Simulation summary

When Ti3Be2C4 (R-3m) is calculated with r2SCAN meta-GGA, the K<sub>0</sub> is 247 GPa.

We ran PET-MAD-S 1.6 (machine-learned potential) on AgLa<sub>4</sub>Mg<sub>3</sub> (P4/mmm, tetragonal) and found that its K<sub>0</sub> is 35 GPa.

When Sc3P2Te (P63/mmc) is calculated with r²SCAN+rVV10, the K<sub>0</sub> is 93 GPa.

We ran r2SCAN meta-GGA on Mn2ZnAl (Fm-3m) and found that its K<sub>0</sub> is 80 GPa.

We ran MACE-MPA-0 (machine-learned potential) on AlAuNb (P6<sub>3</sub>/mmc, hexagonal) and found that its K<sub>0</sub> is 149 GPa.

We ran DFT (PBEsol) on CdAgCuGeS<sub>2</sub>Te<sub>2</sub> (P1, triclinic) and found that its K<sub>0</sub> is 58 GPa.

We ran DFT (PBEsol) on GaV<sub>4</sub>Ge (P4/mmm, tetragonal) and found that its K<sub>0</sub> is 184 GPa.

We ran r2SCAN meta-GGA on Fe<sub>7</sub>Y<sub>4</sub>Ge<sub>6</sub> (Im-3m, cubic) and found that its K<sub>0</sub> is 94 GPa.

We ran SevenNet-0 (machine-learned potential) on Hf6ZnBi2 (P-62m) and found that its K<sub>0</sub> is 99 GPa.

When Mo<sub>3</sub>Hf<sub>4</sub> (R-3m, rhombohedral) is calculated with r2SCAN meta-GGA, the K<sub>0</sub> is 144 GPa.

We ran r2SCAN meta-GGA on GaSr<sub>2</sub>SbO<sub>6</sub> (Fm-3m, cubic) and found that its K<sub>0</sub> is 171 GPa.

Experimentally, InNbO4 (P2/c) has a bulk modulus of 179 GPa (powder, synchrotron X-ray diffraction under pressure). We ran rev-vdW-DF2 on indium niobate (P2/c, monoclinic) and found that its K<sub>0</sub> is 168 GPa.

When Ag2GeSiTe4 (Fmm2) is calculated with r²SCAN+rVV10, the K<sub>0</sub> is 40 GPa.

When Al<sub>4</sub>Pt<sub>3</sub>Rh (R3, rhombohedral) is calculated with r2SCAN meta-GGA, the K<sub>0</sub> is 201 GPa.

When Mg<sub>4</sub>CuO<sub>5</sub> (P1, triclinic) is calculated with r²SCAN+U, the K<sub>0</sub> is 167 GPa.

When In<sub>2</sub>NbZr<sub>3</sub> (Cmmm, orthorhombic) is calculated with r2SCAN meta-GGA, the K<sub>0</sub> is 110 GPa.

We ran r2SCAN meta-GGA on GaNi<sub>6</sub>Si (Fm-3m, cubic) and found that its K<sub>0</sub> is 222 GPa.

We ran MACE-MPA-0 (machine-learned potential) on Hg<sub>3</sub>AgAu<sub>3</sub>Mg<sub>2</sub> (Cm, monoclinic) and found that its K<sub>0</sub> is 65 GPa.

We ran r2SCAN meta-GGA on copper diselenide (Pa-3, cubic) and found that its K<sub>0</sub> is 72 GPa.

When Pd<sub>12</sub>Mn<sub>3</sub>Hf (P4/mmm, tetragonal) is calculated with r2SCAN meta-GGA, the K<sub>0</sub> is 168 GPa.

We ran DFT (PBEsol) on HfMnRhCo (F-43m) and found that its K<sub>0</sub> is 185 GPa.

When HfTaGa (Fmmm) is calculated with r2SCAN meta-GGA, the K<sub>0</sub> is 164 GPa.

We ran r²SCAN+rVV10 on La<sub>4</sub>PSe<sub>3</sub> (Cmmm, orthorhombic) and found that its K<sub>0</sub> is 75 GPa.

We ran DFT (PBEsol) on ThSb<sub>3</sub>N (P4/nmm, tetragonal) and found that its K<sub>0</sub> is 81 GPa.

We ran HSE12s on InAl2 (R-3m) and found that its K<sub>0</sub> is 46 GPa.

When SnIn<sub>2</sub>Zr<sub>9</sub> (P4/mmm, tetragonal) is calculated with r2SCAN meta-GGA, the K<sub>0</sub> is 102 GPa.

When Zn<sub>3</sub>Ba<sub>2</sub>F<sub>10</sub> (C2/m, monoclinic) is calculated with r2SCAN meta-GGA, the K<sub>0</sub> is 77 GPa.

When ScPdAgIn (F-43m) is calculated with r2SCAN meta-GGA, the K<sub>0</sub> is 113 GPa.

When Ni4SnAs3 (Imm2) is calculated with r2SCAN meta-GGA, the K<sub>0</sub> is 143 GPa.

When MoW<sub>6</sub>Zr (P4/mmm, tetragonal) is calculated with r2SCAN meta-GGA, the K<sub>0</sub> is 273 GPa.

In experiments on Cu3Sn (Pmmn), the bulk modulus is 113.8 GPa (ultrasonic pulse-echo). When Cu3Sn (P63/mmc) is calculated with r2SCAN meta-GGA, the K<sub>0</sub> is 124 GPa.

When C<sub>2</sub>H<sub>6</sub>NaO<sub>3</sub>PSe (P2<sub>1</sub>/c, monoclinic) is calculated with r²SCAN+rVV10, the K<sub>0</sub> is 10 GPa.